At the GGA-PBEsol level, NiAs-type AlAs (No. 194) shows an average volume per atom of 18.1 Å^3/atom. In experiments on AlAs (F-43m), the volume is 22.67 Å³/atom (diffraction).
At the r²SCAN+rVV10 level, In2TeS4 (I-4) shows an average volume per atom of 26.3 Å^3/atom.
According to r2SCAN meta-GGA, Sr₂MgAlN₃ (No. 2) has an average volume per atom of 15.3 Å^3/atom.
According to PET-OMat-S (machine-learned potential), YOF (No. 14) has an average volume per atom of 14.4 Å^3/atom. Experiment gives YOF (R-3m) a volume of 13.10 Å³/atom (diffraction).
At the PET-MAD-S 1.6 (machine-learned potential) level, HfInSn (Cmcm) shows an average volume per atom of 22.2 Å^3/atom.
At the r2SCAN meta-GGA level, LaPt₉In₂ (No. 166) shows an average volume per atom of 18.3 Å^3/atom.
According to r2SCAN meta-GGA, Y9Al3N2 (P-3m1) has an average volume per atom of 23.6 Å^3/atom.
At the r²SCAN+rVV10 level, HfMoS3Te (P3m1) (at 4 GPa) shows an average volume per atom of 19.9 Å^3/atom.
At the MACE-MPA-0 (machine-learned potential) level, CoPd₂NiSi₄ (No. 6) (-3% (001) biaxial strain) shows an average volume per atom of 12.9 Å^3/atom.
At the r2SCAN meta-GGA level, Be₄P₂S (No. 119) shows an average volume per atom of 13.5 Å^3/atom.
At the r²SCAN+rVV10 level, YCu₂Sb₂O₄Se₂ (No. 139) shows an average volume per atom of 15.7 Å^3/atom.
According to r²SCAN+U, Fr2AgNiF6 (I4/mmm) has an average volume per atom of 17.3 Å^3/atom.
According to HSE06 hybrid DFT, Ti3NO2 (P-3m1) has an average volume per atom of 9.5 Å^3/atom.
At the HSE12 level, NiTa2S6 (P42/mnm) shows an average volume per atom of 19.4 Å^3/atom.
At the DFT-LDA level, ZnAl₂HfN₄ (No. 121) shows an average volume per atom of 11.5 Å^3/atom.
At the GGA-PBEsol level, Cd₂In₃Sn₃O₁₂ (No. 146) shows an average volume per atom of 13.0 Å^3/atom.